| Crystal | Space group | System | Functional | Remark | Result | expt. |
|---|---|---|---|---|---|---|
| CuMn2F9 | C2/m | - | r²SCAN | - | mean Mn spin moment together with the spin it induces in its surroundings 2.99 Bohr magnetons | - |
| Pb₃Cu₃(PO₄)₄ | #15 | - | r²SCAN+U | - | Cu-site μ_spin magnitude (incl. SOC) 0.74 Bohr magnetons; total spin magnetic moment with spin-orbit coupling 1.00 μB per formula unit | - |
| AgInAl₄Se₈(100) surface | #5 | terminated by Se over AlSe and AgInAl₂Se₄, from the bulk band edges | r²SCAN+rVV10 | - | surface ionisation energy 6.10 eV | - |
| Sc₅HfGa₃ | #193 | - | r²SCAN | - | Sc 3d partial density of states at the Fermi level per eV per Sc atom 0.99; Hf 5d partial density of states at the Fermi level per eV per Hf atom 1.11; Ga 4s partial density of states at the Fermi level per eV per Ga atom 0.010; Ga 4p partial density of states at the Fermi level per eV per Ga atom 0.18 | - |
| SbAs₃Te₆(100) surface | #8 | - | r²SCAN+rVV10 | - | surface energy per unit area 0.21 J m-2 | - |
| C30H10F6N2O4S2 | P21/c | - | rev-vdW-DF2 | - | computed bandgap 0.77 eV | - |
| Na2ZnV2O7 | P-421m | (100) surface, ending in NaO over VO, from the bulk band edges | r²SCAN | - | CBM depth below vacuum 2.30 eV | - |
| LiY₂AuO₂Te₂ | #115 | - | MACE-MPA-0 (machine-learned potential) | - | average volume per atom 20.1 Å³/atom | - |
| K3FeSe3 | P21/c | - | r²SCAN+rVV10 | - | average volume per atom 29.8 Å³/atom | volume 30.46 Å³/atom (diffraction) |
| Sc₂MgIn₅ | #38 | - | r²SCAN | - | ρλ along the worst axis 19.0 ×10⁻¹⁶ Ω m² | - |
| Mn₂Pd₃Sb | #164 | - | r²SCAN | - | manganese 3d occupation number per atom 5.4; occupied Mn 3d band centre relative to EF -3.48 eV; palladium 4d occupation number per atom 9.4; occupied Pd 4d band centre relative to EF -3.43 eV; antimony 5s occupation number per atom 1.6; occupied Sb 5s band centre relative to EF -10.34 eV | - |
| MnPdO₄ | #14 | - | MS1 | - | maximum site-projected spin moment 2.627 Bohr magnetons | - |
| TiCu₂Au₂ | #12 | - | r²SCAN | - | abs(CQ) for Cu 11.9 MHz; frequency of the uppermost Cu NQR line 6.16 MHz | - |
| ScMoAl | Amm2 | - | r²SCAN | - | shear modulus μ 59.6 GPa; Young's modulus E 154 GPa; Poisson ratio 0.30; crystal density 5.17 g/cm3; bulk modulus of elasticity 125 GPa; universal elastic anisotropy (AU) 0.21 | - |
| Sc₂WO₆(001) surface | #136 | terminated by Sc over 2 O | r²SCAN | - | Δz of surface Sc (positive away from the slab center) -0.22 Å | - |
| Ca₃Ir₂Si₄ | #12 | - | r²SCAN | - | computed bandgap 0.00 eV | - |
| TlCdFe₂Cl₈ | #1 | - | r²SCAN+U+rVV10 | - | distance to the convex hull 69 meV atom⁻¹; crystal density 3.61 g/cm3; formation energy with SOC -1.117 eV atom⁻¹ | - |
| Zn2InGa6 | P4/mmm | - | r²SCAN | - | Im ε_inter at ħω = 3 eV 5.5; Im ε_inter at ħω = 5 eV 1.4 | - |
| olivine-type CaMnGeO₄(121) surface | - | - | r²SCAN+U | - | surface energy per unit area 1.10 J m-2 | - |
| Y₅SbS₄ | #71 | - | r²SCAN | - | Y 4d partial density of states at the Fermi level per eV per Y atom 0.71; Sb 5s partial density of states at the Fermi level per eV per Sb atom 0.007; Sb 5p partial density of states at the Fermi level per eV per Sb atom 0.12; S 3p partial density of states at the Fermi level per eV per S atom 0.073 | - |
| Cs₂PtSSe | #44 | - | LDA | doubtful: it includes the strain energy of another functional's geometry | E_f -0.99 eV atom⁻¹ | - |
| KBa4Np3O12 | Im-3m | - | r²SCAN shifted to the HSE06 gap | - | photon energy hν at the 10 per micron onset of direct absorption 3.38 eV; direct absorption coefficient at 589 nm 0.00 per μm; ideal PCE at 0.5 μm absorber thickness (direct transitions only) 2.9 % | - |
| NiWO(PO₄)₂ | #62 | - | r²SCAN+U | - | distance to the convex hull 59 meV atom⁻¹; crystal density 4.32 g/cm3 | - |
| wurtzite AlN | P63mc | Li on Al's site next to Ti on Al's site | PBE0 | - | donor level (+/0) above Ev 0.98 eV; acceptor level (0/-) above Ev 1.70 eV; double acceptor level (-/2-) above Ev 4.95 eV | - |